{"formula": "Ba₂Rh₂Ga₃", "sg": "C2/m", "xc": "r2SCAN", "volume-specific absorption cross-section σ_abs/V of a small sphere in H₂O (400–700 nm) [μm²/μm³]": 19, "volume-specific absorption cross-section σ_abs/V of a small sphere in H₂O (700–1350 nm) [μm²/μm³]": 6.7}
{"formula": "BaSrAgSb", "sg": "F4̄3m", "xc": "r2SCAN", "calculated largest gap near EF [eV]": 0.383, "calculated E_LUMO − E_HOMO [eV]": 0.383}
{"formula": "C4H10S", "sg": "P1", "xc": "optB88-vdW", "calculated Eg [eV]": 3.90}
{"formula": "Cs3Cd2SnF9", "sg": "P-3m1", "xc": "HSE06", "calculated Eg [eV]": 3.70}
{"formula": "VPd3 on ZnO(10-10)", "xc": "r2SCAN with HSE06 band edges", "remark": "this method failed its lab check", "n-SBH [eV]": -0.20, "p-SBH [eV]": 2.70}
{"formula": "C₁₁H₁₂Cl₂", "sg": "P1̄", "xc": "r2SCAN+rVV10 shifted to the HSE06 gap", "refractive index n (λ → ∞)": 1.74, "optical permittivity ε_opt": 3.02, "refractive index at 589 nm": 1.77, "optical birefringence (λ → ∞)": 0.198, "Δn at 589 nm": 0.221, "constringence": 33}
{"formula": "CeAu4ZnGa", "sg": "P4/nmm", "xc": "PET-OMat-S (machine-learned potential)", "mean atomic volume [A^3/atom]": 19.8}
{"formula": "CrGeSbO6", "sg": "P42nm", "case": "at 300 K", "xc": "r2SCAN+U", "lattice thermal conductivity (κl) along [100] [W/m·K]": 31, "κph ∥ b [W/m·K]": 31, "lattice thermal conductivity along the c axis [W/m·K]": 39}
{"formula": "C11H8Cl2N2OS", "sg": "P-1", "xc": "r2SCAN+rVV10", "hole eff. mass (4° from bc-plane normal) [m0]": 6.4, "hole effective mass at 4° from the b axis [m0]": 33}
{"formula": "WMoO₄", "sg": "P1̄", "case": "(011)-oriented surface", "xc": "r2SCAN", "surface energy γ [J/m^2]": 1.93}
{"formula": "high quartz (SiO₂)", "xc": "HSE12s", "calculated Eg [eV]": 7.86, "lab value": "SiO2 (amorphous, fused silica): band gap = 9.0 eV (298 K)"}
{"formula": "K3TaS4", "sg": "I-43m", "xc": "PET-OMat-S (machine-learned potential)", "enthalpy of formation [eV/atom]": -1.25}
{"formula": "Y₃Bi₈ScTa₄O₂₈", "sg": "P2/m", "xc": "r2SCANh", "enthalpy of formation [eV/atom]": -2.45}
{"formula": "CrFeZn2", "sg": "P4mm", "xc": "r2SCAN", "n(Cr 3d) per atom summed over filled states": 5.2, "mean energy of the filled chromium 3d states measured from the Fermi level [eV]": -2.17, "n(Fe 3d) per atom summed over filled states": 6.8, "mean energy of the filled iron 3d states measured from the Fermi level [eV]": -2.72, "n(Zn 3d) per atom summed over filled states": 10, "mean energy of the filled zinc 3d states measured from the Fermi level [eV]": -7.81}
{"formula": "NaAsSe₂", "sg": "R3̄m", "xc": "vdW-DF-cx", "mean atomic volume [A^3/atom]": 23.7, "lab value": "NaAsSe2 (Pc): volume = 25.47 Å³/atom (100 K, diffraction)"}
{"formula": "Sr₃Sc₂IrO₉", "sg": "P3̄m1", "xc": "r2SCAN", "average Bader volume per Sr atom [Å³]": 16.7, "average Bader volume per Sc atom [Å³]": 7.9, "average Bader volume per Ir atom [Å³]": 10.1, "average Bader volume per O atom [Å³]": 13.4}